formula	unit-cell volume (measured)
HgSe (tiemannite, sphalerite type, F-43m, Z = 4)	224 Å³, or 28.00 Å³ per atom
NiH7C3NO7 (P212121, Z = 4, 293 K, diffraction)	754.9 Å³, or 9.93 Å³ per atom
La4MnS6O (P63mc, 24 atoms per cell, diffraction)	530.8 Å³, or 22.12 Å³ per atom
SiO2 (Pnnm, 108 atoms per cell, 293 K, diffraction)	1949 Å³, or 18.04 Å³ per atom
Lu2Fe14B (P42/mnm, Z = 4, diffraction)	896.3 Å³, or 13.18 Å³ per atom
MoB2 (R-3m, hexagonal axes, 18 atoms per cell, powder, 300 K, X-ray diffraction)	163.7 Å³, or 9.09 Å³ per atom
Co2MnSi (L21, Fm-3m, 16 atoms per cell, 298 K)	180.7 Å³, or 11.30 Å³ per atom
ScZn12 (I4/mmm, 26 atoms per cell, diffraction)	399.3 Å³, or 15.36 Å³ per atom
C3H6O4N (P-1, Z = 2, 120 K, diffraction)	251.9 Å³, or 8.99 Å³ per atom
Hf (β, bcc, Im-3m, 2 atoms per cell)	47.05 Å³, or 23.52 Å³ per atom
Hf2SnC (211 MAX phase, P63/mmc, Z = 2)	137.4 Å³, or 17.17 Å³ per atom
AgFeS2 (E1_1 type, I-42d, 16 atoms per cell)	331.8 Å³, or 20.74 Å³ per atom